Simulation summary

Q: What does DFT-r2SCAN give for yttrium(III) selenide (Y2Se3) (C2/m)?
A: The lowest Γ-point phonon frequency excluding acoustic modes (imaginary reported as negative) is 77.18 cm-1, the average linear thermal expansion coefficient at 300 K is 10.31 10⁻⁶/K, the mode-averaged Grüneisen parameter at T = 300 K is 0.998, the isobaric heat capacity C_p at T = 300 K is 120.85 J/(mol K) and the entropy at 298.15 K is 186.30 J/(mol K).

Task: estimate the PET-OMAD-S (machine-learned potential) result for RbSrMg4 (F-43m).
Answer: lowest Γ-point phonon frequency excluding acoustic modes (imaginary reported as negative) 95.38 cm-1, average linear thermal expansion coefficient at 300 K 23.92 10⁻⁶/K, mode-averaged Grüneisen parameter at T = 300 K 1.122, isobaric heat capacity C_p at T = 300 K 149.04 J/(mol K) and entropy at 298.15 K 249.42 J/(mol K)

Q: What does DFT-PBEsol give for calcium chloride (CaCl2) (Fm-3m)?
A: The lowest Γ-point phonon frequency excluding acoustic modes (imaginary reported as negative) is 159.6 cm-1, the mode-averaged Grüneisen parameter at T = 300 K is 2.085, the isobaric heat capacity C_p at T = 300 K is 74.76 J/(mol K) and the entropy at 298.15 K is 105.90 J/(mol K).
In the lab, CaCl2 (Pnnm) shows a standard entropy of 104.6 J/(mol K). In the lab, CaCl2 (orthorhombic C35, Pnnm) shows a heat capacity of 72.61 J/(mol K) (298 K).

Task: estimate the DFT-r2SCAN result for bismuth oxyselenide (Bi2O2Se) (I4/mmm) (under 2.5 GPa pressure).
Answer: lowest Γ-point phonon frequency excluding acoustic modes (imaginary reported as negative) 47.77 cm-1, average linear thermal expansion coefficient at 300 K 15.16 10⁻⁶/K, linear thermal expansion coefficient perpendicular to the c axis at 300 K 13.85 10⁻⁶/K, linear thermal expansion coefficient parallel to the c axis at 300 K 17.77 10⁻⁶/K, mode-averaged Grüneisen parameter at T = 300 K 2.160 and isobaric heat capacity C_p at T = 300 K 114.70 J/(mol K)
In experiments on Bi2O2Se (I4/mmm) at ambient pressure, the linear thermal expansion coefficient is 28.2 10⁻⁶/K (along c, 298 to 398 K, X-ray diffraction).

Task: estimate the PET-OMAD-S (machine-learned potential) result for cotunnite-type SrH2 (Pnma).
Answer: lowest Γ-point phonon frequency excluding acoustic modes (imaginary reported as negative) 78.39 cm-1, average linear thermal expansion coefficient at 300 K 18.24 10⁻⁶/K, mode-averaged Grüneisen parameter at T = 300 K 1.280, isobaric heat capacity C_p at T = 300 K 42.93 J/(mol K) and entropy at 298.15 K 47.91 J/(mol K)
In the lab, it shows a heat capacity of 9.61 cal/(mol K) (298.15 K) and a standard entropy of 50 J/(mol K).

Q: What does DFT-r2SCAN give for VPd2Cu (P4/mmm)?
A: The lowest Γ-point phonon frequency excluding acoustic modes (imaginary reported as negative) is 105.0 cm-1, the average linear thermal expansion coefficient at 300 K is 11.44 10⁻⁶/K, the mode-averaged Grüneisen parameter at T = 300 K is 2.221, the isobaric heat capacity C_p at T = 300 K is 98.92 J/(mol K) and the entropy at 298.15 K is 134.60 J/(mol K).

Q: What does DFT-r2SCAN give for germanium dioxide (GeO2) (Pa-3)?
A: The lowest Γ-point phonon frequency excluding acoustic modes (imaginary reported as negative) is 198.4 cm-1, the average linear thermal expansion coefficient at 300 K is 5.628 10⁻⁶/K, the mode-averaged Grüneisen parameter at T = 300 K is 1.451, the isobaric heat capacity C_p at T = 300 K is 51.30 J/(mol K) and the entropy at 298.15 K is 39.75 J/(mol K).
Experiment gives GeO2 (amorphous) a linear thermal expansion coefficient of 6.9 10⁻⁶/K (298 K). Experiment gives GeO2 (phase not stated) a heat capacity of 52.1 J/(mol K) (298 K) and a standard entropy of 55 J/(mol K) (298 K). Experiment gives GeO2 (rutile, P42/mnm) a Grüneisen parameter of 1.166 (293 K, thermal, from Hill average bulk modulus, ultrasonic pulse).

Q: What does DFT-r2SCAN give for Ti2SnGeO8 (Cmmm)?
A: The lowest Γ-point phonon frequency excluding acoustic modes (imaginary reported as negative) is 100.6 cm-1, the average linear thermal expansion coefficient at 300 K is 5.307 10⁻⁶/K, the mode-averaged Grüneisen parameter at T = 300 K is 1.260, the isobaric heat capacity C_p at T = 300 K is 217.8 J/(mol K) and the entropy at 298.15 K is 183.0 J/(mol K).

Q: What does PET-OMAD-S (machine-learned potential) give for Y2PdAg (Fm-3m)?
A: The lowest Γ-point phonon frequency excluding acoustic modes (imaginary reported as negative) is 67.27 cm-1, the average linear thermal expansion coefficient at 300 K is 14.12 10⁻⁶/K, the mode-averaged Grüneisen parameter at T = 300 K is 1.890, the isobaric heat capacity C_p at T = 300 K is 99.84 J/(mol K) and the entropy at 298.15 K is 180.08 J/(mol K).

Task: estimate the DFT-PBEsol result for WMoRuPt (Pmmm).
Answer: lowest Γ-point phonon frequency excluding acoustic modes (imaginary reported as negative) 116.5 cm-1, average linear thermal expansion coefficient at 300 K 6.574 10⁻⁶/K, mode-averaged Grüneisen parameter at T = 300 K 2.339, isobaric heat capacity C_p at T = 300 K 97.68 J/(mol K) and entropy at 298.15 K 134.32 J/(mol K)

Q: What does DFT-PBEsol give for PtIr2 (P-3m1)?
A: The lowest Γ-point phonon frequency excluding acoustic modes (imaginary reported as negative) is 77.72 cm-1, the average linear thermal expansion coefficient at 300 K is 6.718 10⁻⁶/K, the linear thermal expansion coefficient perpendicular to the c axis at 300 K is 6.761 10⁻⁶/K, the linear thermal expansion coefficient parallel to the c axis at 300 K is 6.631 10⁻⁶/K, the mode-averaged Grüneisen parameter at T = 300 K is 2.475 and the isobaric heat capacity C_p at T = 300 K is 75.48 J/(mol K).

Q: What does DFT-r2SCAN give for cubic perovskite BaNbO3 (Pm-3m)?
A: The lowest Γ-point phonon frequency excluding acoustic modes (imaginary reported as negative) is 137.2 cm-1, the average linear thermal expansion coefficient at 300 K is 6.888 10⁻⁶/K, the mode-averaged Grüneisen parameter at T = 300 K is 1.549, the isobaric heat capacity C_p at T = 300 K is 103.55 J/(mol K) and the entropy at 298.15 K is 109.35 J/(mol K).